Within HSE06 hybrid DFT, CuGeON (Pmc2₁) is found to have a lattice thermal conductivity in its best direction at 300 K by the Boltzmann equation in HSE06 of 32.42 W/(m K).
CoCuSb₃ (P6₃mc) was studied in GGA-PBEsol, where its density of states within about 0.2 eV of the Fermi level equals 0.602 states/eV per atom.
Within r2SCAN meta-GGA, La₂Ga (Pnma) is found to have a resistivity times mean free path along worst axis of 51.3 ×10⁻¹⁶ Ω m².
Within r²SCAN with HSE06 band edges, Te on Sb's site in CoSbS3 (Pnma) (in the growth that favours it most) (remark: further charges may be stable) is found to have a formation energy with Fermi level in mid gap of 0.77 eV.
Cd₃Mg₂Te₅ (I4̄m2) was studied in r2SCAN meta-GGA, where its theoretical smallest direct gap equals 1.811 eV. In the lab, Cd0.6Mg0.4Te (alloy, F-43m) shows a band gap of 2.35 eV (film, 5 K).
copper(I) phosphate (Cu₃PO₄) (P3̄m1) was studied in r2SCAN meta-GGA, where its highest polar longitudinal frequency equals 1084 cm-1.
ScSnO₂(011̄2) surface (R3̄m) (outermost layer O, subsurface ScSn) was studied in r2SCAN meta-GGA, where its surface energy equals 0.8 J/m2.
C14H14Br4O5 (P-1) was studied in r²SCAN+rVV10 shifted to the HSE06 gap, where its refractive index at long wavelengths equals 1.80, its electronic permittivity equals 3.24, its refractive index at 589 nm equals 1.84, its birefringence at long wavelengths equals 0.359, its birefringence at 589 nm equals 0.401 and its Abbe number equals 24.
Within r2SCAN meta-GGA, dysprosium tungstate (Dy₂W₃O₁₂) (C2/c) is found to have an elastic constant (C46) of 2.5 GPa.
Within r²SCAN+rVV10, the Al(110)/monolayer PtTe₂ junction is found to have a unrelaxed work of separation of 0.842 J/m², a spacing of 2.52 Å and a work function of the contact of 4.18 eV.
La₃Rh₂CuIn₃(101̄0) surface (P6̄2m) (13.0 Å film) was studied in r2SCAN meta-GGA (remark: doubtful), where its density of states within about 0.2 eV of the Fermi level equals 0.543 states/eV per atom.
Within Boltzmann equation in PET-MAD, on a structure that the potential relaxed and DFT didn't, Hf₂NiCuAlSn (Pmm2) (temperature: 300) is found to have a mean lattice thermal conductivity at 300 K by the Boltzmann equation in a learned potential of 9.42 W/(m K), a lattice thermal conductivity in its best direction at 300 K by the Boltzmann equation in a learned potential of 9.94 W/(m K), a lattice thermal conductivity in its worst direction at 300 K by the Boltzmann equation in a learned potential of 8.58 W/(m K), a ratio of the best direction's lattice thermal conductivity to the worst's at 300 K by the Boltzmann equation in a learned potential of 1.16, a mean lattice thermal conductivity with one isotope of each element at 300 K by the Boltzmann equation in a learned potential of 9.52 W/(m K) and a mean width of the phonons, as a share of their frequency, at 300 K by the Boltzmann equation in a learned potential of 0.91 %.
C₁₀H₈Br₂CdCl₂N₂ (P2₁/c) was studied in r²SCAN+rVV10, where its elastic constant (C46) equals 3.8 GPa.
Within HSE06 hybrid DFT, Ba₃SnF₂ (Cmcm) (at 1 GPa) is found to have a theoretical band gap of 1.3 eV.
Sr₂AlUS₆ (P2₁/c) was studied in r2SCAN meta-GGA, where its magnetic moment equals 0.0 μB/atom.
half-Heusler MgCuSb(110) surface was studied in r2SCAN meta-GGA (remark: on (110), O next to Cu and Mg, H to Sb), where its energy of H2O's fragments side by side in r2SCAN equals -1.23 eV.